First-principles data

We ran DFT-r2SCAN on Au3 Zn1 [#139] and found that its bulk modulus B_0 is 146 GPa.

When B6 La1 V2 [#71] (compare: mixture) is calculated with BEEF-vdW against the same mixture relaxed again, the BEEF-vdW energy relative to the mixture of competing phases is 49 meV/atom.

When Cu1 H2 K1 [#12] is calculated with DFT-PBEsol, the volume per atom is 15.5 Å^3/atom.

When Zr2InN [P63/mmc] (+2% biaxial strain in the (11-20) plane) is calculated with DFT-HSE06, the volume per atom is 17.8 Å^3/atom.

We ran DFT-r2SCAN on Ga3 Ge1 La2 Pt4 [#115] and found that its 5d orbital population per La atom (occupied states) is 2.0, its occupied La 5d band center relative to the Fermi level is -2.82 eV, its 4f orbital population per La atom (occupied states) is 0.2, its occupied La 4f band center relative to the Fermi level is -2.07 eV, its 5d orbital population per Pt atom (occupied states) is 8.9 and its occupied Pt 5d band center relative to the Fermi level is -3.65 eV.

We ran r2SCAN+rVV10 shifted to the HSE06 gap on vacancy-ordered double perovskite Rb2TiI6 and found that its n_∞ is 2.33, its ε_∞ is 5.43, its real part of the complex refractive index at 589 nm is 3.52, its direct absorption edge (α = 1 μm⁻¹) is 1.84 eV, its calculated absorption threshold measured from the band-gap energy is 0.12 eV and its direct absorption edge (α = 10 μm⁻¹) is 2.12 eV.

We ran DFT-r2SCAN on Au5 W1 [#189] (+1.2% biaxial strain in the (0001) plane) and found that its calculated energy gap is 0.00 eV.

When As3 Ba2 Zn2 [#12] (at 300 K) is calculated with r2SCAN+rVV10, the lattice thermal conductivity (κ_l) along [100] is 1.7 W m-1 K-1, the phonon thermal conductivity along b is 2.4 W m-1 K-1 and the κ_ph ∥ c is 1.6 W m-1 K-1.

When Sr4Pt2Al3 [C2/m] is calculated with DFT-r2SCAN, the volume per atom is 27.9 Å^3/atom.

We ran DFT (LDA) on Ga1 Na1 Se2 [#72] and found that its harmonic mean of the directional hole effective masses is 0.574 m0.

We ran DFT-PBEsol on Co1 Cu2 La1 [#160] and found that its formation energy per atom is -0.03 eV/atom.

We ran DFT-r2SCAN on the neutral Sr vacancy (V_{Sr}) in In2 Pd1 Sr1 [#63] (Sr-rich) and found that its formation energy without structural relaxation is 2.61 eV and its change in total magnetic moment is 0.0 μ_B.

When N7 Th2 U2 [#227] is calculated with DFT-r2SCAN, the net magnetic moment μ is 0.00 μB/atom.

We ran r2SCAN+rVV10 on Ir1 Rh1 Te4 [#10] and found that its elastic tensor component C11 is 65.3 GPa, its elastic tensor component C12 is 35.3 GPa, its elastic tensor component C13 is 34.9 GPa, its elastic tensor component C22 is 127 GPa, its elastic tensor component C23 is 68.8 GPa and its elastic tensor component C33 is 128 GPa.

When the Ni(111)/B2O3(01−11) (trigonal boria type) interface is calculated with r2SCAN+rVV10, the interfacial distance is 1.93 Å.

We ran DFT-r2SCAN on Ge6 N8 Sr1 [#44] and found that its formation energy per atom is -0.33 eV/atom.

When Cu6 Mg1 Y12 [#204] is calculated with DFT-r2SCAN, the electronic DOS at the Fermi energy is 0.54 per eV per atom.

In experiments on Cd2 Se3 Zn1 (alloy, P63mc), the band gap is 1.99 eV (295 K, photoluminescence). We ran DFT-HSE06 on Cd2 Se3 Zn1 [#156] and found that its calculated energy gap is 1.58 eV.

We ran DFT-r2SCAN on Y3CuGe3 [C2/m] and found that its ρλ figure of merit along the worst transport axis is 64.8 ×10⁻¹⁶ Ω m².

We ran DFT-r2SCAN on Sc6Ag5Zn [Immm] and found that its volume per atom is 19.7 Å^3/atom.

When BaIrPdGe2 [I-4m2] is calculated with DFT-r2SCAN, the elastic tensor component C11 is 121 GPa, the elastic tensor component C12 is 37.7 GPa, the elastic tensor component C13 is 56.9 GPa, the elastic tensor component C33 is 70.4 GPa, the elastic tensor component C44 is 36.0 GPa and the elastic tensor component C66 is 40.4 GPa.

We ran DFT-r2SCAN on NASICON-type RbSn2(PO4)3 and found that its formation energy per atom is -2.29 eV/atom.

We ran HISS on the (100) surface of AlB5N6 [C2] (7.9 Å film) and found that its VBM depth below vacuum is 8.30 eV.

When Al1 Cu1 Se1 Te1 [#9] is calculated with DFT-r2SCAN, the net magnetic moment μ is 0.00 μB/atom.